{"formula": "monoclinic InEuBS₄", "sg": "Cc, #9", "xc": "r2SCAN+rVV10", "V/N [Å³/atom]": 22.1}
{"formula": "orthorhombic lithium manganese chloride (Li₂MnCl₄)", "sg": "Cmmm, #65", "xc": "r2SCAN+U+rVV10", "V/N [Å³/atom]": 19.4}
{"formula": "Zr2N2S", "sg": "P-3m1", "case": "-1.5% biaxial strain in the (0001) plane", "xc": "CHGNet 0.3.0 (machine-learned potential)", "V/N [Å³/atom]": 14.8, "measured": "unstrained Zr2N2S (P-3m1): volume = 14.43 Å³/atom (diffraction)"}
{"formula": "hexagonal tungsten molybdenum nitride (W₂MoN₃)", "sg": "P6̄m2, #187", "xc": "PBE", "V/N [Å³/atom]": 10.4}
{"formula": "cristobalite-type boron arsenate", "case": "at 9 GPa", "xc": "PET-OMat-S (machine-learned potential)", "V/N [Å³/atom]": 10.5, "measured": "BAsO4 (I-4) at ambient pressure: volume = 11.26 Å³/atom (diffraction)"}
{"formula": "tetragonal SnPbTeSe", "sg": "P4/mmm, #123", "xc": "PBEsol", "V/N [Å³/atom]": 30.1}
{"formula": "cubic niobium", "sg": "Im3̄m, #229", "case": "at 15 GPa", "xc": "GFN1-xTB (tight binding)", "V/N [Å³/atom]": 17.2, "measured": "Nb (Im-3m) at ambient pressure: volume = 18.56 Å³/atom (diffraction)"}
{"formula": "Ba8CdTe3O18", "sg": "P21/c", "xc": "r2SCAN", "V/N [Å³/atom]": 15.9}
{"formula": "orthorhombic NiLa₂O₃F₂", "sg": "Cccm, #66", "xc": "r2SCAN", "V/N [Å³/atom]": 13.2}
{"formula": "hexagonal calcium gallium silicide (CaGaSi)", "sg": "P6̄m2, #187", "xc": "r2SCAN+rVV10", "V/N [Å³/atom]": 21.2}
{"formula": "NaRh3B2", "sg": "P6/mmm", "xc": "r2SCAN", "V/N [Å³/atom]": 12.7}
{"formula": "orthorhombic uranium tetraaluminide", "sg": "Imma, #74", "xc": "PBE", "V/N [Å³/atom]": 18.8}
{"formula": "triclinic rhodium fluoride (Rh₂F₁₃)", "sg": "P1̄, #2", "xc": "r2SCAN", "V/N [Å³/atom]": 14.3}
{"formula": "monoclinic magnesium zinc molybdenum oxide (MgZnMo₂O₈)", "sg": "C2/m, #12", "xc": "r2SCAN", "V/N [Å³/atom]": 13.4}
{"formula": "cubic yttrium iridium boride (YIr₃B)", "sg": "Pm3̄m, #221", "xc": "r2SCAN", "V/N [Å³/atom]": 14.8}
{"formula": "hexagonal LiNiAl₂ intermetallic", "sg": "P6₃/mmc, #194", "xc": "r2SCAN", "V/N [Å³/atom]": 13.8}
{"formula": "KCuCrF6", "sg": "P4mm", "xc": "r2SCAN+U", "V/N [Å³/atom]": 13.9, "measured": "KCuCrF6 (P21/c): volume = 13.50 Å³/atom (diffraction)"}
{"formula": "A15 PtTi₃", "xc": "EAM (force field)", "V/N [Å³/atom]": 17.2, "measured": "volume = 15.91 Å³/atom (diffraction)"}
{"formula": "Rh2SbTe2", "sg": "P63/mmc", "xc": "r2SCAN", "V/N [Å³/atom]": 22.6}
{"formula": "hexagonal potassium molybdenum sulfide (KMo₃S₃)", "sg": "P6₃/m, #176", "xc": "r2SCAN+rVV10", "V/N [Å³/atom]": 20.7}
{"formula": "BaPd2P4", "sg": "I4/mmm", "xc": "r2SCAN", "V/N [Å³/atom]": 20.0}
{"formula": "RuCuAl", "sg": "I4mm", "xc": "PET-OMat-S (machine-learned potential)", "V/N [Å³/atom]": 13.2}
{"formula": "monoclinic rubidium hafnium oxide (Rb₂HfO₃)", "sg": "C2/m, #12", "xc": "r2SCAN+rVV10", "V/N [Å³/atom]": 16.6}
{"formula": "trigonal lead aluminum carbide (PbAl₂C₂)", "sg": "P3̄m1, #164", "xc": "LAK", "V/N [Å³/atom]": 14.6}
{"formula": "orthorhombic strontium chromium oxide (Sr₂CrO₃)", "sg": "Immm, #71", "xc": "r2SCAN", "V/N [Å³/atom]": 14.8}
{"formula": "orthorhombic In₃AsSe₃", "sg": "Amm2, #38", "xc": "r2SCANh", "V/N [Å³/atom]": 29.8}
{"formula": "cubic Rh₂CdSn intermetallic", "sg": "Fm3̄m, #225", "xc": "r2SCAN", "V/N [Å³/atom]": 16.3}
{"formula": "tetragonal Ta₅W₂Re intermetallic", "sg": "I4/mmm, #139", "case": "nonmagnetic calculation", "xc": "r2SCAN", "V/N [Å³/atom]": 16.9}
{"formula": "zinc-blende GaAs", "sg": "F-43m", "xc": "PET-OMat-S+D3(BJ) (machine-learned potential)", "V/N [Å³/atom]": 23.0, "measured": "volume = 22.59 Å³/atom (diffraction)"}
{"formula": "orthorhombic thallium silver sulfide (TlAgS)", "sg": "Pnma, #62", "xc": "optB86b-vdW", "V/N [Å³/atom]": 23.6}
{"formula": "orthorhombic vanadium tungsten oxide (V₄WO₁₃)", "sg": "Pmm2, #25", "xc": "r2SCAN", "V/N [Å³/atom]": 12.9}
{"formula": "orthorhombic thallium copper beryllium selenide (TlCuBeSe₂)", "sg": "Pmc2₁, #26", "xc": "r2SCAN+rVV10", "V/N [Å³/atom]": 19.7}